Calculated properties

Gd6O12W (R-3, #148) | r²SCAN (remark: without LO-TO splitting) | top optical phonon 784 cm-1
AgCrTe2 (R3m, #160) | r2SCAN+rVV10 (remark: without LO-TO splitting) | top optical phonon 237 cm-1
Cd7HgS7Se (R3m, #160) | SevenNet-l3i5 (machine-learned potential) (remark: without LO-TO splitting) | top optical phonon 271 cm-1
LaAu2Si2 (I4/mmm) | HSE (remark: without LO-TO splitting) | top optical phonon 418 cm-1
CsNaO2Pd (C2/m, #12) | MACE-MPA-0 (machine-learned potential) (remark: without LO-TO splitting) | top optical phonon 489 cm-1
OsTi2 (P-3m1, #164) | r²SCAN (remark: without LO-TO splitting) | top optical phonon 320 cm-1
ZrNb3C2P2 (P3m1), on the lattice of TiNb3C2P2 | PET-MAD-S 1.6 (machine-learned potential) (remark: without LO-TO splitting) | top optical phonon 592 cm-1
Al2GaMoSc2 (C2/m, #12), [010]–[100] shear strain: +5.4% | GGA-PBEsol (remark: without LO-TO splitting) | top optical phonon 439 cm-1
SeV (P6_3/mmc, #194), uniaxial strain ∥ [0001]: +2%, transverse dimensions constant | HSE (remark: not the ground state; without LO-TO splitting) | top optical phonon 252 cm-1
AuKO2 (Cmcm, #63) | GGA-PBEsol (remark: without LO-TO splitting) | top optical phonon 605 cm-1
Cu3Au-type Cu3Pt, uniaxial [110] strain of +1% | PET-OMAD-S (machine-learned potential) (remark: without LO-TO splitting) | top optical phonon 234 cm-1
Ta2V (P4/nmm, #129), at the lattice parameters of Ta2Mo | r²SCAN (remark: without LO-TO splitting) | top optical phonon 216 cm-1
FeS14Si2Y6 (P3, #143) | r²SCAN (remark: without LO-TO splitting) | top optical phonon 564 cm-1
Cs2F5Mo (P4/mmm, #123) | PET-OMat-S (machine-learned potential) (remark: not the ground state; without LO-TO splitting) | top optical phonon 499 cm-1
O5Y2Zr (Pnma, #62) | r²SCAN (remark: without LO-TO splitting) | top optical phonon 660 cm-1
Ba2Ag2HfSe5 (C2/m) | r2SCAN+rVV10 (remark: without LO-TO splitting) | top optical phonon 203 cm-1
Cl6CuKMn (P312, #149) | GGA-PBEsol (remark: doubtful; without LO-TO splitting) | top optical phonon 299 cm-1
inverse Heusler Mn2RuSn, -0.5% biaxial strain parallel to (111) | r²SCAN (remark: without LO-TO splitting) | top optical phonon 243 cm-1
tetragonal scheelite BiO4V (I4_1/a, #88), uniaxial [001] strain of +1% | GGA-PBEsol (remark: without LO-TO splitting) | top optical phonon 809 cm-1; vs experiment: unstrained BiO4V (C2/c): highest zone-centre phonon 831 cm⁻¹ (295 K, Raman scattering)
BaP4Pd2 (I4/mmm, #139) | GGA-PBEsol (remark: without LO-TO splitting) | top optical phonon 495 cm-1
CsNaCdS2 (I-4m2) | GGA-PBEsol (remark: without LO-TO splitting) | top optical phonon 289 cm-1
Cd2Mg2STe3 (Cm, #8), pressure: 0.5 GPa | GGA-PBEsol (remark: without LO-TO splitting) | top optical phonon 298 cm-1
AuIr5 (P4/mmm, #123) | PET-OMat-S (machine-learned potential) (remark: without LO-TO splitting) | top optical phonon 190 cm-1
NaRb3S6Th2 (C2/m, #12) | r2SCAN+rVV10 (remark: without LO-TO splitting) | top optical phonon 304 cm-1
FS2ScSr (P4/mmm, #123) | r²SCAN (remark: without LO-TO splitting) | top optical phonon 472 cm-1
Cs2SiCl6 (Fm-3m) | PET-MAD-S 1.6 (machine-learned potential) (remark: without LO-TO splitting) | top optical phonon 408 cm-1
Cd2Hg2Se5Zn (Cm, #8), +1.5% biaxial strain parallel to (001) | Stillinger-Weber (force field) (remark: without LO-TO splitting) | top optical phonon 297 cm-1
IrKSe2 (R3m, #160) | SevenNet-l3i5 (machine-learned potential) (remark: without LO-TO splitting) | top optical phonon 201 cm-1
GeS4Sn (I-4, #82), +3% biaxial strain parallel to (100) | PET-OMAD-S (machine-learned potential) (remark: without LO-TO splitting) | top optical phonon 378 cm-1
Pt3Zr5 (P-4m2, #115) | EAM (force field) (remark: without LO-TO splitting) | top optical phonon 301 cm-1
Ga3In4P7 (R3m, #160) | PET-OMAD-S (machine-learned potential) (remark: without LO-TO splitting) | top optical phonon 361 cm-1
Au5Ta (Cmmm, #65) | MACE-MPA-0 (machine-learned potential) (remark: doubtful: it relaxed to a cell whose proportions differ from the given one's by over 8%; without LO-TO splitting) | top optical phonon 129 cm-1